Simulation summary

r²SCAN gives orthorhombic CaNiSb (#62) a shear modulus of 45.0 GPa, a Young's modulus of 113 GPa, a Poisson ratio of 0.25, a density of 5.93 g/cm³, a hydrostatic bulk modulus of 76.2 GPa and a universal anisotropy index of 0.18.
r²SCAN predicts that cubic HfInNiRh (#216) (on the lattice of HfRuRhIn) has a net moment of 0.00 μB per atom.
DFT-LDA gives tetragonal ordered LaW2Si0.5Ge1.5C (#107) (+1.6% uniaxial strain along [110]) a density of states within about 0.4 eV of the Fermi level of 0.477 states/eV per atom.
r²SCAN gives Al-site Co in tetragonal Al2CNSc6 (#139) (1 in 6) a lattice constant a of 6.292 Å, a lattice constant c of 8.902 Å, a mean distance from the doped site to its 12 nearest neighbours of 3.110 Å and a change in volume per atom of -0.124 %.
r2SCAN+rVV10 gives the (102) surface of tetragonal AgBaFTe (#129) a surface ionization energy of 3.88 eV.
r2SCAN+rVV10 gives Y2ZnAlSiAsO2 (R3m) a bulk modulus of 101 GPa.
r²SCAN predicts that rhombohedral VW7 (#166) has a bulk modulus of 305 GPa.
r²SCAN gives the (11-2) surface of Ni5Ge (C2/m) (ending in Ni5Ge over Ni5Ge) a work function of 4.93 eV.
HSE gives the N vacancy neighboring B-site Be in zinc-blende BN (remark: Be_B–v_N(-2) has rearranged away from the named sites) a net spin moment (charge -2) of 0 μB.
r²SCAN gives orthorhombic CmFeC2 (#38) a formation energy with spin-orbit coupling of -0.150 eV/atom and a states at Fermi level with spin-orbit coupling of 0.11 per eV per atom.
r2SCAN+rVV10 gives trigonal InMg2Sb2 (#164) a mean Bader basin volume (Mg) of 8.0 Å³, a mean Bader basin volume (In) of 25.1 Å³ and a mean Bader basin volume (Sb) of 48.5 Å³.
r2SCAN with spin–orbit coupling gives p-type carriers in orthorhombic BiInLa2O7 (#74) a Seebeck coefficient at 900 K (doping 1e+18 per cm³) of 696 μV/K, a Seebeck coefficient at 900 K (doping 1e+19 per cm³) of 499 μV/K, a Seebeck coefficient at 900 K (doping 1e+20 per cm³) of 303 μV/K and a Seebeck coefficient at 900 K (doping 1e+21 per cm³) of 118 μV/K.
r2SCAN+U gives trigonal Hf2MnO9Sr3 (#164) (remark: has imaginary modes) a most imaginary phonon frequency of -124 cm-1, a highest phonon frequency of 870 cm-1 and a highest longitudinal phonon frequency at gamma of 870 cm-1.
Measurements on NSc (Fm-3m) find a smallest direct gap of 2.1 eV (rock-salt) and a density of 4.21 g/cm³ (cubic, theoretical (fully dense) density). HSE gives cubic NSc a calculated least direct gap of 2.00 eV and a density of 4.33 g/cm³.
r²SCAN gives tetragonal Al2BaGaZn (#107) a shear modulus of 40.2 GPa, a Young's modulus of 97.5 GPa, a Poisson ratio of 0.21, a density of 4.88 g/cm³, a hydrostatic bulk modulus of 56.6 GPa and a universal anisotropy index of 0.78.
r²SCAN predicts that monoclinic Cu4Ga2Sc3 (#12) has a mean Bader basin volume (Sc) of 11.3 Å³, a mean Bader basin volume (Cu) of 17.9 Å³ and a mean Bader basin volume (Ga) of 19.5 Å³.
WC gives monoclinic MgO2V (#12) (remark: doubtful: the gap is so narrow that the bands may be inverted) a mean electron mass of 1.13 electron masses.
GGA-PBEsol predicts that tetragonal GeHgLi2Te4 (#121) has an energy of formation of -0.40 eV per atom.
GGA-PBEsol gives rhombohedral AgAuLaLi (#160) an energy of formation of -0.35 eV per atom.
GGA-PBEsol gives trigonal Al2Fe3Sn (#164) an energy of formation of -0.18 eV per atom.
r²SCAN gives monoclinic Ag2F8Rh (#12) a distance to the next valence band of its spin of 0.16 eV.
r²SCAN gives tetragonal Ni2Pt3Zn (#123) a field gradient Vzz (Ni) of 4.64 ×10²¹ V/m², a field gradient's asymmetry (Ni) of 0.00, a quadrupole coupling size (Ni) of 18.2 MHz, a highest NQR line (Ni) of 9.08 MHz, a field gradient Vzz (Zn) of -3.00 ×10²¹ V/m² and a field gradient's asymmetry (Zn) of 0.00.
r²SCAN gives orthorhombic Bi2Pt2Y7 (#44) a mean Bader charge (Y) of 1.45 e, a mean Bader charge (Pt) of -3.11 e and a mean Bader charge (Bi) of -1.97 e.
GGA-PBEsol predicts that orthorhombic CdSb2Sn (#38) has a density of states within about 0.4 eV of the Fermi level of 0.241 states/eV per atom and an energy relative to the I-42d order of 41.39 meV/atom.
r2SCAN+U predicts that CoCrWO6 (P42nm) has an electron mass (in the ab plane) of 1.1 m_e and an electron mass (along c) of 1.3 m_e.
r2SCAN+rVV10 gives monoclinic Ac2HfS6Tl2 (#12) an energy above hull of 114 meV/atom, a cohesive energy of 5.11 eV/atom, a density of 6.19 g/cm³ and a formation energy with spin-orbit coupling of -1.671 eV/atom.
r²SCAN gives monoclinic CuO6RuSr2 (#8) a hole mass (at 5° from the normal to the bc plane) of 11 m_e and a hole mass (across that direction) of 1.9 m_e.
In experiments on Ca3Si0.5Ge0.5O (alloy, Pnma), the band gap is 0.84 eV (diffuse reflectance). HSE gives tetragonal ordered Ca3Si0.5Ge0.5O (#123) a calculated band gap of 0.48 eV.
r²SCAN gives Mn4P6N12S (I-43m) a Neel temperature of 12 K, a mean field temperature of 82 K, a Curie Weiss temperature of -262 K, a magnon bandwidth of 9.3 meV and a fastest magnon speed of 4.3 km/s.
r²SCAN predicts that beta-WB (Cmcm) has a mean linear thermal expansion (1000 K) of 7.1 ppm/K and a mean linear thermal expansion (1300 K) of 7.2 ppm/K.
r2SCAN+rVV10 with HSE06 band edges gives W-site Re in monoclinic ordered WSe0.5S1.5 (#6) (site 1b at 0.49 0.5 1.0) a unpaired electrons (charge +1) of 0.00 and a unpaired electrons (charge 0) of 1.
r²SCAN predicts that monoclinic Ag8Al3La3 (#12) has an electrons per atom (filled shells, Al 3p) of 2.5 and a band centre from the Fermi level (filled shells, Al 3p) of -2.33 eV.